r²SCAN shifted to the HSE06 gap predicts that Ba(BF4)(PF6) (space group P-62m) has a refractive index at long wavelengths of 1.36, an electronic permittivity of 1.85, a refractive index at 589 nm of 1.36, a birefringence at long wavelengths of 0.000, a birefringence at 589 nm of 0.000 and a Abbe number of 130.
r²SCAN+rVV10 predicts that Fm-3m LaMg3(100) on Pnma Ni2Ge(100) has a work of separation of 2.78 J/m², a shortest distance across of 2.64 Å and a contact potential of -1.69 eV.
BLYP gives cubic perovskite NbKO3 an elastic constant C33 of 354 GPa, an elastic constant C44 of 91.3 GPa and an elastic constant C66 of 91.3 GPa. In the lab, it shows a C44 of 90 GPa (cubic, high-temperature cubic phase).
r2SCAN meta-GGA predicts that Al2RhLi (space group #225) has a shear modulus of 66 GPa and a Young's modulus of 169 GPa.
r²SCAN+DMFT at 600 K with a fixed double counting, paramagnetic gives NiPd7Te (space group Amm2) (double counting: fixed, bands: r2scan, kelvin: 600) a paramagnet's gap by DMFT of 0.0 eV, a paramagnet's largest lasting local moment along one axis by DMFT of 0.81 μB and a largest instantaneous local moment along one axis by DMFT of 1.04 μB.
r²SCAN with HSE06 band edges predicts that Fe on Zn's site in ZnAu2F8 (space group P21/c) has an emission width at 300 K (hole capture at charge 0) of 0.39 eV.
WC predicts that a neutral Zn monovacancy (next to 4 Al and 8 Zn) in AlZn7 (space group #12) (supercell size: 32 atoms) has a density of states within about 0.4 eV of the Fermi level of 0.327 states/eV per atom.
r2SCAN meta-GGA gives ZnPbF6 (space group #148) an electron density of states mass of 0.66 m_e, an effective density of conduction states at 300 K of 1.3e+19 per cm³, a hole mass of 2.6 m_e, a hole density of states mass of 12 m_e, an effective density of valence states at 300 K of 1e+21 per cm³ and a distance to the next valence band of 0.00 eV.
r²SCAN+U predicts that FeSr2F6 (space group #14) has a highest phonon frequency of 501 cm-1, a highest longitudinal phonon frequency at gamma of 501 cm-1, a mean phonon frequency of 226 cm-1, a Debye temperature of the mean phonon frequency of 433 K, a widest phonon gap of 7 cm-1 and a zero point energy of 41.9 meV/atom.
HSE06 hybrid DFT predicts that CoRbO2 (space group #122) has a calculated least direct gap of 2.84 eV and a density of 4.50 g/cm³. Measurements on CoRbO2 (orthorhombic, Pbca) find a density of 4.46 g/cm³ (powder, directly measured, not X-ray density).
HSE06 hybrid DFT gives the S self-interstitial in alpha-AgSbS2 (space group #15) (remark: further charges may be stable) a transition level above valence band (+2/0) of 0.24 eV, a transition level below conduction band (+2/0) of 1.88 eV, a transition level above valence band (0/-2) of 1.60 eV and a transition level below conduction band (0/-2) of 0.52 eV.
HISS+SOC predicts that Li3PO4 (space group #164) has a calculated smallest direct gap of 8.573 eV. Experiment gives Li3PO4 (Pnma) an optical gap of 8.16 eV (single crystal, 293 K, optical absorption edge at K = 100 cm-1).
optB88-vdW gives AlZnAgPd (space group #216) a formation energy of -0.36 eV/atom.
r2SCAN meta-GGA predicts that RhO2 on β-Ga2O3(010) has an interface energy of 1.30 J/m².
r2SCAN meta-GGA predicts that Zn2Rb3F9 (space group #167) has a formation energy of -2.42 eV/atom.
DFT-LDA predicts that C18H10Cl2O2S2 (space group #2) (remark: doubtful: it includes the strain energy of another functional's geometry) has a formation energy of -0.14 eV/atom.
r2SCAN meta-GGA gives CaP3 (space group #12) a gap slope with pressure of -35.4 meV/GPa, a calculated gap slope with log volume of 1.97 eV, a calculated least direct gap slope with log volume of 2.66 eV and a hydrostatic bulk modulus of 55.6 GPa.
r2SCAN meta-GGA predicts that NiCuSe2 (space group #2) has an elastic constant (C45) of -2.6 GPa, an elastic constant (C46) of 1.8 GPa and an elastic constant (C56) of 1.8 GPa.
r²SCAN+rVV10 gives GaZr4Se8 (space group R-3m) a volume of 25.6 Å³/atom.
EV93 gives GaCuPd4As (space group #123) a density of states within about 0.4 eV of the Fermi level of 0.417 states/eV per atom.
r²SCAN+U predicts that GaMn2Sr3O9 (space group #164) has a reflectance (450 nm) of 25 %, a reflectance (550 nm) of 24 %, a reflectance (633 nm) of 21 % and a reflectance (650 nm) of 20 %.
r2SCAN meta-GGA predicts that Pt2MoV (space group #65) has a states at the Fermi level of 0.77 per eV per atom.
GGA-PBEsol gives Sn5SSe2Te2 (space group #160) a lowest optical phonon at the zone centre (negative if imaginary) of 13.61 cm⁻¹.
r2SCAN meta-GGA gives Ag4PdSr (space group #187) a permittivity at 633 nm (ε1) of -10 and a permittivity at 633 nm (ε2) of 6.0.
HSE06 + SOC gives In0.75Al0.25As/AlAs0.375Sb0.625 on In0.75Al0.25As(001) an electron barrier from the first layer into the second of 0.813 eV, a hole barrier from the first layer into the second of -0.180 eV, a calculated first layer's gap of 0.851 eV and a calculated second layer's gap of 1.48 eV.
r2SCAN meta-GGA gives SnPtGdLi (space group #216) a sizes of spin moments (with spin-orbit coupling, Gd) of 7.05 μB.
PET-OMat, harmonic, on a structure that the potential relaxed and DFT didn't gives RuY2O6 (space group #15) a lowest optical phonon at Γ (negative if imaginary) by a learned potential of 86 cm⁻¹, a highest phonon at Γ without the LO shift by a learned potential of 799 cm⁻¹, a lowest phonon among the waves that double the cell (negative if imaginary) by a learned potential of 45 cm⁻¹, a most imaginary phonon (negative, or 0 if there is none) by a learned potential of 0 cm⁻¹, a top of the phonon spectrum by a learned potential of 799 cm⁻¹ and a mean phonon frequency by a learned potential of 331 cm⁻¹.
HSE06 hybrid DFT gives the Zn-Zn pair (Zn_Sn–Zn_Sn) in rutile SnO2 (space group #136) (remark: the host may rearrange around Zn_Sn–Zn_Sn(-1); the host may rearrange around Zn_Sn–Zn_Sn(-2)) a transition level above valence band (-1/-2) of 1.66 eV and a transition level below conduction band (-1/-2) of 1.18 eV.
r²SCAN+rVV10 predicts that MgCsSb (space group #129) (T = 300 K) has a cubic forces at classical thermal displacements percent of harmonic of 21, a four phonon percent of heat carrying phonons scattering of 10 and a tunnelling percent of conductivity of 2.
r²SCAN shifted to the HSE06 gap gives Co2ZrHfSb2 (space group #6) a calculated onset above band gap of 0.72 eV, an onset of direct absorption at 10 per μm of 2.32 eV, a direct absorption at 589 nm of 0.14 per μm and an efficiency of an ideal solar cell 0.5 μm thick by direct absorption of 12.1 %.
r2SCAN meta-GGA gives Tc2Mo2Ti2Sc (space group #166) a mean energy of a set of vacancies of 2.31 eV.
r2SCAN meta-GGA gives WTiZrSi6 (space group #3) a lattice constant a of 4.775 Å, a lattice constant b of 6.585 Å, a lattice constant c of 4.778 Å, a density of 6.233 g/cm³, a mean distance to the nearest neighbour of 2.552 Å and a β of the conventional cell of 119.4 °.